Simulation summary

| Formula | Space group | Method | Cp(300 K) from r2SCAN [J/(mol K)] | experimental value |
|---|---|---|---|---|
| Fe5Co2 intermetallic | R-3m, #166 | r2SCAN, quasi-harmonic to first order, at constant pressure, with the electrons' part, if any | 160.3 | - |
| Sr4SnN4 | P-1 | r2SCAN, quasi-harmonic to first order, at constant pressure, with the electrons' part, if any | 197.1 | - |
| α-molybdenum digermanide (MoGe2) | - | r2SCAN, quasi-harmonic to first order, at constant pressure, with the electrons' part, if any | 69.9 | - |
| Ga1 La1 O1 Se2 | Pca21, #29 | r2SCAN, quasi-harmonic to first order, at constant pressure, with the electrons' part, if any | 116.0 | - |
| nickel thorium nitride (NiTh4N4) | I4/mmm, #139 | r2SCAN, quasi-harmonic to first order, at constant pressure, with the electrons' part, if any | 201.6 | - |
| scandium zirconium telluride (Sc2ZrTe4) | C2/m, #12 | r2SCAN, quasi-harmonic to first order, at constant pressure, with the electrons' part, if any | 172.2 | - |
| Ag1 Cu1 Ge1 Te4 Zn1 | I-4, #82 | r2SCAN+rVV10, quasi-harmonic to first order, at constant pressure, with the electrons' part, if any | 194.4 | - |
| quaternary Heusler MnCoNiSn | F-43m, #216 | r2SCAN, quasi-harmonic to first order, at constant pressure, with the electrons' part, if any | 95.6 | - |
| B1 zirconium nitride (ZrN) | - | r2SCAN, quasi-harmonic to first order, at constant pressure, with the electrons' part, if any | 40.8 | heat capacity 9.65 cal/(mol K) (298.15 K, low-temperature calorimetry) |
| LiTi2N3 | Immm | r2SCAN, quasi-harmonic to first order, at constant pressure, with the electrons' part, if any | 112.2 | - |
| MgAu3Al5 intermetallic | Imm2, #44 | r2SCAN, quasi-harmonic to first order, at constant pressure, with the electrons' part, if any | 212.4 | - |
| lanthanum thorium protactinium oxide (La3Th3PaO13) | R3, #146 | r2SCAN, quasi-harmonic to first order, at constant pressure, with the electrons' part, if any | 424 | - |
| normal spinel Mg2TiO4 | Fd-3m | r2SCAN, quasi-harmonic to first order, at constant pressure, with the electrons' part, if any | 128.1 | heat capacity 30.72 cal/(mol K) (298 K) |
| YAlO3 | Pnma | r2SCAN, quasi-harmonic to first order, at constant pressure, with the electrons' part, if any | 91.5 | heat capacity 91.3 J/(mol K) (298 K, quoted from Aggarwal et al.) |
| ScPtAl intermetallic | Pnma, #62 | r2SCAN, quasi-harmonic to first order, at constant pressure, with the electrons' part, if any | 71.1 | - |
| chromium nickel antimonide (CrNiSb2) | P-3m1, #164 | r2SCAN, quasi-harmonic to first order, at constant pressure, with the electrons' part, if any | 98.4 | - |
| Dy5SnSe4 | I4/m | r2SCAN+rVV10, quasi-harmonic to first order, at constant pressure, with the electrons' part, if any | 248 | - |
| ZnBe2Te3 | Cc | r2SCAN, quasi-harmonic to first order, at constant pressure, with the electrons' part, if any | 133.2 | - |
| lanthanum manganese silicide (LaMn4Si2) | Cmmm, #65 | r2SCAN, quasi-harmonic to first order, at constant pressure, with the electrons' part, if any | 166.6 | - |
| MnCu3 intermetallic | Pm-3m, #221 | r2SCAN, quasi-harmonic to first order, at constant pressure, with the electrons' part, if any | 98.4 | - |
| β-brass (CuZn) | Pm-3m | r2SCAN, quasi-harmonic to first order, at constant pressure, with the electrons' part, if any | 49.8 | heat capacity 49.2 J/(mol K) (298 K) |
| scandium cadmium nitride (Sc2CdN) | Pmmn, #59 | r2SCAN, quasi-harmonic to first order, at constant pressure, with the electrons' part, if any | 88.4 | - |
| NaTa3O8 | P21/c | r2SCAN, quasi-harmonic to first order, at constant pressure, with the electrons' part, if any | 227 | - |
| lithium niobium molybdenum boride (Li3Nb3Mo4B20) | Imm2, #44 | r2SCAN, quasi-harmonic to first order, at constant pressure, with the electrons' part, if any | 465 | - |